Computed values

Cs2Rb2CdSb2 in R-3m
functional: r2SCAN+rVV10
average volume per atom: 52 Å3/atom

CaCuGe2O6 in P2_1/c
functional: DFT (r2SCAN)
average volume per atom: 12 Å3/atom
observed: volume = 11.71 Å³/atom (150 K, diffraction)

SrYbAl3O7 in Cmm2
functional: DFT (r2SCAN)
average volume per atom: 13 Å3/atom

Heusler MgNi2In in Fm-3m
functional: DFT (r2SCAN)
average volume per atom: 14 Å3/atom

Na2CrF4 in P2_1/c
functional: r2SCAN+U
average volume per atom: 13 Å3/atom
observed: volume = 12.92 Å³/atom (diffraction)

MgNi9In2 in R-3m
functional: DFT (r2SCAN)
average volume per atom: 13 Å3/atom

CaRh2Sn4 in Pnma
functional: DFT (r2SCAN)
average volume per atom: 21 Å3/atom

La5PbSi2O in P4/ncc
functional: DFT (r2SCAN)
average volume per atom: 29 Å3/atom

Li5PaS5 in C2/m
functional: DFT (r2SCAN)
average volume per atom: 20 Å3/atom

TlCdCrF6 in Imma
functional: r2SCAN+U
average volume per atom: 15 Å3/atom

Ta3ReS8 in P-6m2, biaxially strained by +1.5% in the (0001) plane
functional: rev-vdW-DF2
average volume per atom: 20 Å3/atom

neon in Im-3m, biaxially strained by +2% in the (001) plane
functional: HSE06+D3
remark: doubtful: two programs disagree under rVV10
average volume per atom: 18 Å3/atom

B19 MoPt, uniaxially strained by +1% along [001]
functional: AM05
average volume per atom: 15 Å3/atom

TiNb4 in I4/m
functional: hybrid DFT (HSE06)
average volume per atom: 18 Å3/atom

ordered NaSe0.5S0.5 in P6_3mc
functional: PET-OMat-S (machine-learned potential)
average volume per atom: 24 Å3/atom

SrZr4Te8 in C2/m
functional: r2SCAN+rVV10
average volume per atom: 34 Å3/atom